First-principles data

formula	symmetry	case	theory	remark	theoretical E_g [eV]	expt.
AgGaTeS	I-42d	disordered solid solution	HSE06	-	1.45	-
Ga4SnSb2Te	I-4	-	HSE06	-	0.58	-
ZrFeRhGa	F-43m	-	BLYP	-	0.00	-
GdTmAg2Te4	Cmm2	-	HSE06	4f levels left out	1.39	-
AgInS2 (silver indium sulfide)	R-3m	-	HSE06	-	0.91	AgInS2 (I-42d): band gap = 1.87 eV (300 K)
C6H4N2O	P21/c	-	rVV10	-	2.35	-
AgPb2MnCl8	P2/m	-	HSE06	-	0.00	-
Pd2AuCu3 (1 1 0) surface	P4/mmm	slab thickness = 8.6 Å	HSE06	-	0.00	-